Computed values

At the HSE06+D3 level, (NH$_4$)$_2$PdCl$_6$ (space group Fm$\bar{3}$m) shows a calculated least direct gap of 2.27 eV, a density of 2.58 g/cm³ and an energy above competing phases of 6 meV/atom. As measured, it has a density of 2.418 g/cm³ (I1_1 cubic).
According to r²SCAN, La$_4$Au$_3$Zn$_4$Si$_3$ (space group Amm2) has a density of 8.02 g/cm³, an energy above competing phases of 21 meV/atom and a states at Fermi level of 0.61 per eV per atom.
According to PET-OMAD-S (machine-learned potential), Li4H3I (space group Pm-3m) has a volume of 16 Å³ per atom.
At the r²SCAN level, Gd$_2$CdGe$_2$ (space group P4/mbm) shows a density of 8.30 g/cm³, an energy above competing phases of -44 meV/atom, a cohesive energy of 4.15 eV/atom and a states at Fermi level of 0.29 per eV per atom.
At the PBEsol level, CuInS$_2$ (space group R$\bar{3}$m) shows an elastic constant C33 of 222.5 GPa, an elastic constant C44 of 3.12 GPa and a Poisson's ratio (Hill average) of 0.409.
At the r²SCAN+U+rVV10 level, Cs$_6$Fe$_2$Cl$_7$F$_5$ (space group P4/mmm) shows a largest atomic moment of 4.06 μB and a magnetisation of 0.00 T.
According to r²SCAN+U, V$_2$O$_3$(OH) (space group P2$_1$/m) has a volume of 9 Å³ per atom.
According to PET-MAD-S 1.6 (machine-learned potential), NbMo$_3$ (space group Cmmm) has a lowest optical phonon at the zone centre (negative if imaginary) of 97.27 cm⁻¹.
At the HSE06 level, Cs$_2$LuInCl$_6$ (space group R$\bar{3}$) shows a calculated least direct gap of 4.21 eV.
According to HSE06@PBE, bromargyrite (AgBr) has a calculated band gap of 1.9 eV. Experimentally, it has a band gap of 2.71 eV.
At the r²SCAN level, TiCuSiH (space group P4/nmm) shows a net moment of 0.0 μB per atom.
At the r²SCAN level, VW3 (space group Fm-3m) shows a bulk modulus of 292 GPa.